crystal; space group; method; result; experiment
Ca6VO8; I4/mmm; r2SCAN+U; "gap slope with pressure -8.4 meV/GPa; calculated gap slope with log volume 0.98 eV; calculated least direct gap slope with log volume 0.68 eV; log moment slope with log volume 0.17; hydrostatic bulk modulus 116 GPa"; -
SrVHTeO6; P21/c; r2SCAN; "gap slope with pressure -26.5 meV/GPa; calculated gap slope with log volume 1.19 eV; calculated least direct gap slope with log volume 1.15 eV; hydrostatic bulk modulus 45.0 GPa"; -
ZnBeS2; I-42d; r2SCAN; "gap slope with pressure -27.4 meV/GPa; calculated gap slope with log volume 2.40 eV; calculated least direct gap slope with log volume 2.40 eV; hydrostatic bulk modulus 87.5 GPa"; -
BaZrGe3O9; P-6c2; r2SCAN; "gap slope with pressure 43.5 meV/GPa; calculated gap slope with log volume -4.15 eV; calculated least direct gap slope with log volume -4.05 eV; hydrostatic bulk modulus 95.4 GPa"; -
AgAlMo2O8; C2/c; r2SCAN; "gap slope with pressure -58.6 meV/GPa; calculated gap slope with log volume 2.39 eV; calculated least direct gap slope with log volume 2.16 eV; hydrostatic bulk modulus 40.8 GPa"; -
NiAs2O4; P42/mbc; r2SCAN+U; "gap slope with pressure 5.0 meV/GPa; calculated gap slope with log volume -0.36 eV; calculated least direct gap slope with log volume 1.75 eV; log moment slope with log volume -0.02; hydrostatic bulk modulus 71.9 GPa"; -
Sr4MnTiO8; Cmmm; r2SCAN+U; "gap slope with pressure 46.5 meV/GPa; calculated gap slope with log volume -6.45 eV; calculated least direct gap slope with log volume -6.46 eV; log moment slope with log volume 0.39; hydrostatic bulk modulus 139 GPa"; -
Cd4TeSe3; Pmm2; r2SCAN+rVV10; "gap slope with pressure 43.1 meV/GPa; calculated gap slope with log volume -2.18 eV; calculated least direct gap slope with log volume -2.18 eV; hydrostatic bulk modulus 50.7 GPa"; -
Ge7Si9; P1; r2SCAN; "gap slope with pressure -17.5 meV/GPa; calculated gap slope with log volume 1.51 eV; calculated least direct gap slope with log volume 1.72 eV; hydrostatic bulk modulus 86.0 GPa"; -
Ca5Ga6O14; Cmc21; r2SCAN; "gap slope with pressure 32.9 meV/GPa; calculated gap slope with log volume -3.49 eV; calculated least direct gap slope with log volume -3.49 eV; hydrostatic bulk modulus 106 GPa"; -
YAgTeS; R-3m; r2SCAN+rVV10; "gap slope with pressure 14.1 meV/GPa; calculated gap slope with log volume -0.92 eV; calculated least direct gap slope with log volume -0.75 eV; hydrostatic bulk modulus 65.5 GPa"; -
FeScF6; Fm-3m; r2SCAN+U; "gap slope with pressure 5.3 meV/GPa; calculated gap slope with log volume -0.56 eV; calculated least direct gap slope with log volume -0.57 eV; log moment slope with log volume 0.01; hydrostatic bulk modulus 106 GPa"; -
Al2MoO6; P42/mnm; r2SCAN; "gap slope with pressure -0.8 meV/GPa; calculated gap slope with log volume 0.19 eV; calculated least direct gap slope with log volume 0.19 eV; hydrostatic bulk modulus 232 GPa"; -
YCuMgTe3; P21/m; r2SCAN+rVV10; "gap slope with pressure -34.2 meV/GPa; calculated gap slope with log volume 1.51 eV; calculated least direct gap slope with log volume 1.13 eV; hydrostatic bulk modulus 44.1 GPa"; -
Sr3TeSe2; Immm; r2SCAN+rVV10; "gap slope with pressure -57.4 meV/GPa; calculated gap slope with log volume 2.44 eV; calculated least direct gap slope with log volume 1.76 eV; hydrostatic bulk modulus 42.5 GPa"; -
InAl4Sb5; Imm2; r2SCAN+rVV10; "gap slope with pressure -19.3 meV/GPa; calculated gap slope with log volume 1.06 eV; calculated least direct gap slope with log volume 1.63 eV; hydrostatic bulk modulus 54.8 GPa"; -
NaNi(SO4)F·2H2O; P21/m; r2SCAN+U; "gap slope with pressure 59.7 meV/GPa; calculated gap slope with log volume -2.86 eV; calculated least direct gap slope with log volume -2.72 eV; log moment slope with log volume 0.00; hydrostatic bulk modulus 48.0 GPa"; -
SrSnTe2; P4/mmm; r2SCAN+rVV10; "gap slope with pressure -52.6 meV/GPa; calculated gap slope with log volume 2.16 eV; calculated least direct gap slope with log volume 2.16 eV; hydrostatic bulk modulus 41.1 GPa"; -
MgInAlS4; Imma; r2SCAN; "gap slope with pressure 2.8 meV/GPa; calculated gap slope with log volume -0.23 eV; calculated least direct gap slope with log volume -0.23 eV; hydrostatic bulk modulus 83.2 GPa"; -
LiSr3NbO6; R-3c; r2SCAN; "gap slope with pressure 5.1 meV/GPa; calculated gap slope with log volume -0.51 eV; calculated least direct gap slope with log volume -0.51 eV; hydrostatic bulk modulus 101 GPa"; -
defect chalcopyrite HgGa2S4; I-4; r2SCAN; "gap slope with pressure 59.4 meV/GPa; calculated gap slope with log volume -2.58 eV; calculated least direct gap slope with log volume -2.58 eV; hydrostatic bulk modulus 43.4 GPa"; bulk modulus 48.1 GPa (defect chalcopyrite, powder, high-pressure experiment)
C16H16CoN2O4; P-1; r2SCAN+rVV10; "gap slope with pressure -27.6 meV/GPa; calculated gap slope with log volume 0.49 eV; calculated least direct gap slope with log volume 0.45 eV; log moment slope with log volume 0.00; hydrostatic bulk modulus 17.6 GPa"; -
MgSnMoO6; P42nm; r2SCAN; "gap slope with pressure -4.9 meV/GPa; calculated gap slope with log volume 0.84 eV; calculated least direct gap slope with log volume 0.84 eV; hydrostatic bulk modulus 171 GPa"; -
Cu2MoS4; P-42m; r2SCAN+rVV10; "gap slope with pressure -82.1 meV/GPa; calculated gap slope with log volume 1.93 eV; calculated least direct gap slope with log volume 0.82 eV; hydrostatic bulk modulus 23.5 GPa"; -
Ruddlesden–Popper Sr2FeO3F; -; r2SCAN+U; "gap slope with pressure -6.1 meV/GPa; calculated gap slope with log volume 0.66 eV; calculated least direct gap slope with log volume 0.32 eV; log moment slope with log volume 0.13; hydrostatic bulk modulus 109 GPa"; -